| compound | space group | case | expt. | theory | remark | result |
|---|---|---|---|---|---|---|
| BaSrZr2O6 | #121 | - | - | GGA-PBEsol | - | a-axis length 5.814 angstrom; lattice constant c 8.377 angstrom; density 5.904 g/cm³; nearest-neighbor distance averaged over all atoms 2.211 angstrom; shortest interatomic distance d_min 2.094 angstrom |
| ZrPd3Au2 | #65 | - | - | r2SCAN meta-GGA | - | a-axis length 4.085 angstrom; b-axis length 12.38 angstrom; lattice constant c 3.925 angstrom; density 13.46 g/cm³; nearest-neighbor distance averaged over all atoms 2.821 angstrom; shortest Pd nearest-neighbour distance 2.818 angstrom |
| M-EuTaO4 | - | F-for-O substitution (F_O) (3-fold site), 1/16 substitution | - | GGA-PBEsol | - | a-axis length 7.040 angstrom; b-axis length 11.10 angstrom; lattice constant c 5.090 angstrom; avg. dopant–NN distance 2.052 angstrom; change in average atomic volume 2.087 % |
| AgCo4 | #87 | -3% (001) biaxial strain | - | GGA-PBEsol | - | a-axis length 5.503 angstrom; lattice constant c 3.757 angstrom; density 10.03 g/cm³; nearest-neighbor distance averaged over all atoms 2.371 angstrom; shortest Ag nearest-neighbour distance 2.537 angstrom; longest Ag bond length in the first coordination shell 2.559 angstrom |
| GeSi2 | Pm | Sb substituting for Si (site 4 of 8), 1 in 16 | - | r2SCAN meta-GGA | - | a-axis length 6.812 angstrom; b-axis length 3.933 angstrom; lattice constant c 9.571 angstrom; ⟨d⟩ from the doped site to its 4 NNs 2.588 angstrom; change in average atomic volume 2.111 % |
| Fe2Pd4CuPt | #65 | P = 12 GPa | - | r2SCAN meta-GGA | - | a-axis length 5.382 angstrom; b-axis length 7.306 angstrom; lattice constant c 5.412 angstrom; density 12.42 g/cm³; nearest-neighbor distance averaged over all atoms 2.634 angstrom; shortest Pt nearest-neighbour distance 2.656 angstrom |
| stibioclaudetite (SbAsO3) | - | Pb-for-Sb substitution (Pb_Sb), 1/8 substitution | - | r2SCAN+D3(BJ) | - | a-axis length 4.554 angstrom; b-axis length 12.97 angstrom; lattice constant c 6.766 angstrom; ⟨d⟩ from the doped site to its 3 NNs 2.346 angstrom; change in average atomic volume -0.801 % |
| ScGa2AlN4 | #25 | +1% strain applied along the [100] axis | - | r2SCAN meta-GGA | - | a-axis length 3.256 angstrom; b-axis length 6.556 angstrom; lattice constant c 4.477 angstrom; density 4.646 g/cm³; nearest-neighbor distance averaged over all atoms 1.941 angstrom; shortest Al nearest-neighbour distance 1.877 angstrom |
| InGaB2N4 | #121 | +1.6% strain applied along the [001] axis | - | r2SCAN meta-GGA | - | a-axis length 4.068 angstrom; lattice constant c 8.976 angstrom; density 5.863 g/cm³; nearest-neighbor distance averaged over all atoms 1.753 angstrom; shortest B nearest-neighbour distance 1.666 angstrom; longest B bond length in the first coordination shell 1.666 angstrom |
| CeCoSb2 | #129 | - | - | GGA-PBEsol | - | a-axis length 4.315 angstrom; lattice constant c 9.361 angstrom; density 8.434 g/cm³; nearest-neighbor distance averaged over all atoms 2.803 angstrom; shortest Co nearest-neighbour distance 2.548 angstrom; longest Co bond length in the first coordination shell 2.548 angstrom |
| BaIrIn4 | #51 | Ge-for-In substitution (Ge_In) (next to 2 Ir), 1/16 substitution | - | r2SCAN meta-GGA | - | a-axis length 8.567 angstrom; b-axis length 4.449 angstrom; lattice constant c 7.978 angstrom; ⟨d⟩ from the doped site to its 2 NNs 2.352 angstrom; change in average atomic volume -1.287 % |
| Zr2Co | #140 | - | a = 6.358, c = 5.5 Å (293 K, neutron powder diffraction) | GGA-PBE | - | a-axis length 6.330 angstrom; lattice constant c 5.521 angstrom |
| tetragonal ADA (NH6AsO4) | - | - | a = 7.7, c = 7.716 Å (KDP type, 298 K) | r2SCAN+rVV10 | - | a-axis length 7.577 angstrom; lattice constant c 7.606 angstrom |
| rock-salt YN | - | - | a = 4.877 Å (NaCl type, 296 K) | optB86b-vdW | - | a-axis length 4.881 angstrom |
| C13H10N4S5 | C2 | at 0.5 GPa | - | r2SCAN+D3(BJ) | doubtful: two programs disagree under rVV10 | a-axis length 20.56 angstrom |
| SrPt2CuSi2 | #164 | Ge-for-Si substitution (Ge_Si), 1/8 substitution | - | r2SCAN meta-GGA | - | a-axis length 4.172 angstrom; lattice constant c 7.280 angstrom; ⟨d⟩ from the doped site to its 7 NNs 2.675 angstrom; change in average atomic volume 0.588 % |
| hcp Ru | P63/mmc | - | a = 2.699, c = 4.273 Å (hcp) | revPBE+D3 | - | a-axis length 2.688 angstrom; lattice constant c 4.247 angstrom |
| Sr4GeS5 | #79 | P = 2 GPa | - | r2SCAN meta-GGA | - | a-axis length 9.298 angstrom; lattice constant c 5.930 angstrom; density 3.780 g/cm³; nearest-neighbor distance averaged over all atoms 2.799 angstrom |
| beta-AgI | - | - | a = 4.592, c = 7.512 Å (β, wurtzite, 300 K) | GGA-PBEsol | - | a-axis length 4.569 angstrom; lattice constant c 7.448 angstrom |
| C2ZnN2S2 | #12 | P = 0.5 GPa | - | HSE06+D3 | - | a-axis length 11.93 angstrom; b-axis length 3.511 angstrom; lattice constant c 5.622 angstrom; density 2.562 g/cm³; nearest-neighbor distance averaged over all atoms 1.489 angstrom; mean distance between the S site and its first-shell neighbors 1.661 angstrom |
| Rh3NiGa2 | #164 | - | - | r2SCAN meta-GGA | - | a-axis length 4.206 angstrom; lattice constant c 5.152 angstrom; density 10.66 g/cm³; nearest-neighbor distance averaged over all atoms 2.541 angstrom |
| Co3Ni3Si4 | Pmm2 | Au substituting for Ni (next to 2 Co, 3 Ni and 6 Si), 1 in 12 | - | r2SCAN meta-GGA | - | a-axis length 3.801 angstrom; b-axis length 4.793 angstrom; lattice constant c 6.561 angstrom; ⟨d⟩ from the doped site to its 11 NNs 2.621 angstrom; change in average atomic volume 1.711 % |
| Ir3Zn | #139 | - | - | r2SCAN meta-GGA | - | a-axis length 3.840 angstrom; lattice constant c 7.581 angstrom |
| Hf5Si3 | P-31m | Na substituting for Hf (8-fold site), 1 in 30 | - | r2SCAN meta-GGA | - | a-axis length 7.859 angstrom; lattice constant c 5.491 angstrom; ⟨d⟩ from the doped site to its 8 NNs 2.790 angstrom; change in average atomic volume 0.140 % |
| gamma-brass Cu9In4 | - | P = 7.5 GPa | Cu9In4 (cubic, P-43m) at ambient pressure: a = 9.097 Å | GGA-PBEsol | - | a-axis length 8.890 angstrom; density 9.748 g/cm³; nearest-neighbor distance averaged over all atoms 2.506 angstrom; shortest Cu nearest-neighbour distance 2.439 angstrom; longest Cu bond length in the first coordination shell 3.159 angstrom; ΔV/V_0 -5.102 % |
| NiPS3 | #12 | +2% strain applied along the [100] axis | NiPS3 (C2/m): a = 5.812 Å (on the paper's own axes) | r2SCAN+rVV10 | - | a-axis length 5.915 angstrom; b-axis length 9.998 angstrom; lattice constant c 6.624 angstrom; density 3.304 g/cm³; nearest-neighbor distance averaged over all atoms 2.115 angstrom; shortest Ni nearest-neighbour distance 2.441 angstrom |
| omeiite (OsAs2) | #58 | - | a = 5.406, b = 6.175, c = 2.994 Å (298 K, diffraction, on the paper's own axes) | HSE06 hybrid DFT | - | a-axis length 5.404 angstrom; b-axis length 6.190 angstrom; lattice constant c 3.009 angstrom |
| ReAlSi | #129 | - | - | r2SCAN meta-GGA | - | a-axis length 3.175 angstrom; lattice constant c 8.040 angstrom; density 9.886 g/cm³; nearest-neighbor distance averaged over all atoms 2.564 angstrom |
| HgZn3Se2Te2 | R3m | - | - | r2SCAN meta-GGA | - | a-axis length 4.237 angstrom; lattice constant c 42.02 angstrom; density 6.176 g/cm³; nearest-neighbor distance averaged over all atoms 2.553 angstrom; shortest Se nearest-neighbour distance 2.450 angstrom; longest Se bond length in the first coordination shell 2.635 angstrom |
| chalcopyrite ZnSiN2 | - | - | - | r2SCAN meta-GGA | - | a-axis length 4.444 angstrom; lattice constant c 8.300 angstrom; density 4.923 g/cm³; nearest-neighbor distance averaged over all atoms 1.820 angstrom; shortest N nearest-neighbour distance 1.746 angstrom; longest N bond length in the first coordination shell 1.746 angstrom |
| TiNbBi | #129 | - | - | r2SCAN meta-GGA | - | a-axis length 3.614 angstrom; lattice constant c 9.063 angstrom; density 9.812 g/cm³; nearest-neighbor distance averaged over all atoms 2.904 angstrom; average distance between Nb and its 10 nearest neighbours 2.995 angstrom |
| Cr3AgO8 | #2 | Mo-for-Cr substitution (Mo_Cr) (6-fold site), 1/9 substitution | - | HSE06 hybrid DFT | - | a-axis length 5.118 angstrom; b-axis length 5.120 angstrom; lattice constant c 7.295 angstrom; ⟨d⟩ from the doped site to its 6 NNs 2.004 angstrom; change in average atomic volume 2.604 % |